Experimental results

[measured] CdSeO3 (Pnma, Z = 4, 298 K, diffraction): volume of the unit cell = 269 Å³
[measured] Tb2O3 (D5_3 (bixbyite type), Ia-3, 80 atoms per cell, diffraction): volume of the unit cell = 1230 Å³
[measured] BN (zincblende, F-43m, Z = 4, 298 K): volume of the unit cell = 47 Å³
[measured] Ce4Si3S12 (R3c, hexagonal axes, 114 atoms per cell, diffraction): volume of the unit cell = 2540 Å³
[measured] FeP3H6O6 (R-3, hexagonal axes, Z = 6, 293 K, diffraction): volume of the unit cell = 1060 Å³
[measured] H6C5N2O4 (Pnma, 68 atoms per cell, 200 K, diffraction): volume of the unit cell = 636 Å³
[measured] ZrNiH (Cmcm, 12 atoms per cell, diffraction): volume of the unit cell = 141 Å³
[measured] ThGeO4 (scheelite, I41/a, 24 atoms per cell): volume of the unit cell = 305 Å³
[measured] La3Cd2As6 (C2/m, 44 atoms per cell, 293 K, diffraction): volume of the unit cell = 1080 Å³
[measured] Cs2HfCl6 (K2PtCl6 type, Fm-3m, 36 atoms per cell): volume of the unit cell = 1120 Å³
[measured] Ba2YTaO6 (Fm-3m, 40 atoms per cell, laboratory powder X-ray diffraction): volume of the unit cell = 597 Å³
[measured] CsCu2I3 (Cmcm, 24 atoms per cell, diffraction): volume of the unit cell = 847 Å³
[measured] NbP (I41md, Z = 4): volume of the unit cell = 126 Å³
[measured] CdH7C3NO6 (Pna21, 72 atoms per cell, 350 K, diffraction): volume of the unit cell = 726 Å³
[measured] Be3Al2Si6O18 (beryl, P6/mcc, Z = 2): volume of the unit cell = 679 Å³
[measured] C3H3O2NS2 (P21/c, Z = 4, 293 K, diffraction): volume of the unit cell = 555 Å³
[measured] YMo2Al4 (YbMo2Al4 type, I4/mmm, Z = 2): volume of the unit cell = 243 Å³
[measured] SiRh (Pnma, Z = 4, single crystal, single-crystal X-ray diffraction): volume of the unit cell = 108 Å³
[measured] H12PdC6S3I2 (P212121, Z = 4, 296 K, diffraction): volume of the unit cell = 1250 Å³
[measured] LaCd (bcc, Pm-3m, 2 atoms per cell): volume of the unit cell = 60 Å³
[measured] Y2Fe17 (Th2Ni17 type, P63/mmc, 38 atoms per cell): volume of the unit cell = 514 Å³
[measured] NaLi3GeO4 (I41/a, 144 atoms per cell, 293 K, diffraction): volume of the unit cell = 1570 Å³
[measured] Ca2CO3F2 (Pbcn, 32 atoms per cell, diffraction): volume of the unit cell = 378 Å³
[measured] Sn2S3 (Pnma, 20 atoms per cell, diffraction): volume of the unit cell = 467 Å³
[measured] C18H18N4NiO6 (P-1, 47 atoms per cell, 295 K, diffraction): volume of the unit cell = 450 Å³
[measured] SrSi2 (cubic, P4332, Z = 4, about 1.5 wt% Ca impurity, X-ray powder diffraction): volume of the unit cell = 276 Å³
[measured] MnAlFe2 (Fm-3m, 16 atoms per cell, experiment): volume of the unit cell = 197 Å³
[measured] SrB4H20N2 (Aea2, Z = 4, 344 K, diffraction): volume of the unit cell = 1000 Å³
[measured] VS (NiAs type, P63/mmc, 4 atoms per cell): volume of the unit cell = 56 Å³
[measured] Er2Zn17 (R-3m, hexagonal axes, Z = 3, diffraction): volume of the unit cell = 909 Å³